Computed values

Crystal; Symmetry; Method; Remark; Result; experimental value
tetragonal ZrGaAl; P4/nmm; r2SCAN; -; formation energy -0.6 eV per atom; -
Li2BeH4; P21/c; r2SCAN; -; "mean Bader charge (Li) 0.89 e; mean Bader charge (Be) 1.62 e; mean Bader charge (H) -0.85 e"; -
monoclinic Cu2AuAl2; C2/m; r2SCAN; -; volume 14 Å³ per atom; -
CsCl-type LaAg; Pm-3m; BEEF-vdW; -; "elastic constant C33 57.8 GPa; elastic constant C44 22.3 GPa; elastic constant C66 22.3 GPa"; C44 20.9 GPa (270 K, elastic constant measurement)
tetragonal Ni2RhPt9; P4/mmm; r2SCAN with spin–orbit coupling; -; "magnetic anisotropy constant -1.09 MJ/m³; magnetic anisotropy energy -0.39 meV per magnetic atom; spin magnetisation 0.39 T"; -
PdCu4Ag; Cmmm; r2SCAN; -; "field gradient Vzz (Pd) 0.98 ×10²¹ V/m²; field gradient's asymmetry (Pd) 0.15; quadrupole coupling size (Pd) 15.7 MHz; highest NQR line (Pd) 4.69 MHz; field gradient Vzz (Ag) 3.95 ×10²¹ V/m²; field gradient's asymmetry (Ag) 0.01"; -
tetragonal Ti2Cu4GaAl; P4/mmm; r2SCAN; -; "shear modulus 59.7 GPa; Young's modulus 158 GPa; Poisson ratio 0.32; density 6.96 g/cm³; hydrostatic bulk modulus 150 GPa; universal anisotropy index 3.0"; -
Mn2OsSi; F-43m; HISS; not the ground state; magnetic moment 2.0 μB per atom; -